Simulation summary

r2SCAN run on InGaSbAs in Pm finished: lowest zone-center optical phonon frequency (negative if imaginary) = 35.94 1/cm
HSE06 run on Si2ON2 in Cmc21, Sc on Si's site (remark: further charges may be stable) finished: zero-phonon line (ZPL) for electron capture at q = 0 = 5.77 eV, lattice relaxation energy for electron capture by the 0 charge state = 1.19 eV, average phonon energy for electron capture in charge state 0 = 86 meV, S (Huang–Rhys, lower bound) for e⁻ capture at q = 0 = 13.9, classical electron capture barrier for charge state 0 = 4.43 eV, emission peak energy for radiative electron capture in charge state 0 = 4.59 eV
r2SCAN run on Cu5S2Cl3 in Cm finished: B0 = 50 GPa
HSE06 run on CsTl3Se2 in C2/m, monoclinic finished: calculated direct gap Eg^dir = 1.61 eV, calculated band gap with SOC = 0.97 eV, calculated minimum direct band gap with spin-orbit coupling = 1.47 eV
r2SCAN shifted to the HSE06 gap run on CsK(ClO4)2 in R-3m, rhombohedral finished: refractive index extrapolated to infinite wavelength = 1.55, ε∞ = 2.39, RI at 589 nm = 1.56, optical birefringence (λ → ∞) = 0.003, 589 nm birefringence = 0.003, Abbe's number = 78
r2SCAN run on Nb5Ga3 in I4/mcm, tetragonal finished: volume per atom = 16.8 Å³ per atom [experimental value: volume 16.78 Å³/atom (diffraction)]
r2SCAN+rVV10 run on Cmcm NbB(010) on P-1 HfZrO4(001) [baddeleyite (001)] (remark: this method failed a lab check: work of separation) finished: work of interfacial separation = 2.65 J/m2
r2SCAN run on La3AgIn3Ge2 in P-62m, hexagonal finished: La-site Vzz = 4.79 ×10²¹ V/m², EFG asymmetry (La) = 0.27, abs(CQ) for La = 23.9 MHz, highest nuclear quadrupole resonance frequency of lanthanum = 5.08 MHz, Ag-site Vzz = -3.55 ×10²¹ V/m², EFG asymmetry (Ag) = 0.00
r2SCAN run on SrRh5As2 in Immm, orthorhombic finished: unscreened Drude plasma energy = 3.54 eV, smallest eigenvalue of the unscreened plasma frequency tensor = 3.19 eV, ħω of the lowest plasmon = 14.27 eV, plasmonic figure of merit −ε′/ε″ at 633 nm = 0.19, solar energy absorption of an opaque layer = 40 %, visible light transmittance of a 10 nm film = 23 %
r2SCAN run on antiperovskite La3InO in Pm-3m, +0.75% uniaxial strain along [110] finished: lowest zone-center optical phonon frequency (negative if imaginary) = 83.93 1/cm
r2SCAN+rVV10 shifted to the HSE06 gap run on ordered Ba0.25Sr0.75Cl2 in I4/mmm, tetragonal finished: refractive index extrapolated to infinite wavelength = 1.70, ε∞ = 2.88, RI at 589 nm = 1.72, optical birefringence (λ → ∞) = 0.000, 589 nm birefringence = 0.000, Abbe's number = 49
r2SCAN run on CaLa2RhO6 in P21/c, monoclinic finished: band-gap shift per unit pressure = -6.9 meV/GPa, calculated change in band gap per unit volumetric strain = 1.03 eV, calculated change in the smallest direct energy gap per unit volumetric strain = 1.06 eV, d ln μ/d ln V of the magnetic moment μ = 0.14, bulk modulus = 149 GPa
HSE06 run on SrBe3O4 in P-62c, hexagonal finished: calculated direct gap Eg^dir = 5.73 eV, calculated band gap with SOC = 5.71 eV
r2SCAN run on Cu1.25P0.75O in Pn-3m, random alloy (remark: The cell didn't keep the structure that is given, since its atoms moved up to 3.6 Å from their sites and it was strained by 7%, so its values are those of a distorted form) finished: mixing energy = -394.0 meV/atom, ΔH_mix/[x(1 − x)] = -2.522 eV per shared site, density = 4.57 g/cc, relative excess volume V^E/V_Vegard = 8.9 %
r2SCAN run on Y3RhZn in Fmmm, orthorhombic finished: calculated band gap Eg = 0.00 eV
r2SCAN run on HfCo4Al3 in P4/mmm, tetragonal finished: B0 = 167 GPa
r2SCAN+U and HSE06 run on MnScO3 in P63cm finished: ε∞ = 4.79, phonon contribution to the static permittivity = 10.9, refractive index n = 2.19, optical anisotropy Δn = 0.140, normal-incidence reflectivity from ε∞ = 0.139, high-frequency polarizability α∞ = 7.33 Å³ per formula unit
r2SCAN run on GaTiTaO6 in P42nm, neutral O vacancy, O-rich finished: energy of formation = 5.02 eV
HSE12s+SOC run on ScPd5P in P4/mmm finished: calculated band gap Eg = 0.00 eV
r2SCAN run on MgRhIrSn in F-43m, cubic finished: NN Mg–Ir separation = 2.73 Å, NN Rh–Sn separation = 2.73 Å
HSE06 + SOC run on NiPt2Se6 in C2/m, monoclinic finished: intrinsic conductivity normalised by the relaxation time τ at 300 K = 0.39 ×10¹⁸ per Ω m s, intrinsic conductivity normalised by the relaxation time τ at 600 K = 3.4 ×10¹⁸ per Ω m s, intrinsic conductivity normalised by the relaxation time τ at 900 K = 8.3 ×10¹⁸ per Ω m s
r2SCAN+U run on NaTl2MoF6 in Fm-3m finished: unsigned on-site spin magnetic moment (Mo, w/ SOC) = 1.74 μB, net spin moment with SOC = 3.00 μB per formula unit
LDA run on UIrSi3 in I4mm, (100) surface, 4.1 Å film finished: surface energy γ = 1.68 J/m2
r2SCAN+U run on Ca3YMn4O12 in Pm, monoclinic finished: B0 = 186 GPa
WC run on MgLaPd2 in P4/mmm (remark: doubtful) finished: density of states N(E) averaged over approximately EF ± 0.2 eV = 0.453 states/eV per atom
r2SCAN + SOC run on Nd2Ti2O5S2 in I4/mmm, tetragonal, electron carriers (remark: The undoped crystal's own electrons and holes change the coefficient by 10 μV/K or more up to 10¹⁸ per cm³ at 900 K, and the second set's often at heavier doping and lower temperature too. Those values hang on the gap, and on giving electrons and holes the same relaxation time. r2SCAN usually makes a gap too narrow. In the DFT code and without spin-orbit coupling, HSE06 gives these bands a gap of 2.02 eV) finished: (PF/τ)_max (300 K) = 9.5 ×10¹⁰ W/(m K² s), (PF/τ)_max (600 K) = 18 ×10¹⁰ W/(m K² s), (PF/τ)_max (900 K) = 26 ×10¹⁰ W/(m K² s)
MACE-MPA-0 (machine-learned potential) run on CaTa2O6 (calcium metatantalate) in Imm2, orthorhombic finished: lowest zone-center optical phonon frequency (negative if imaginary) = -70.81 1/cm
r2SCAN run on Mg3PtN in Pm-3m, cubic finished: R(450 nm) = 58 %, R(550 nm) = 53 %, R(633 nm) = 35 %, R(650 nm) = 30 %
HSE06 run on BiSnBS4 in P21, monoclinic, substitutional Pb impurity at the Bi site finished: transition level ε(-/+) measured from the VBM = 0.35 eV, transition level ε(-/+) measured down from the CBM = 1.70 eV
r2SCAN+rVV10 run on ZnIn2Se4 (zinc indium selenide) in P-42m, tetragonal (remark: without LO-TO splitting) finished: highest Γ-point phonon frequency = 216 1/cm
PBEsol run on Ag2ZnSnS2Se2 in Fmm2 finished: B0 = 61 GPa
r2SCAN run on Ba4SbTe2I in I4/mmm, tetragonal, on the lattice of Ba4SbTe2Br finished: calculated min. direct gap = 0.891 eV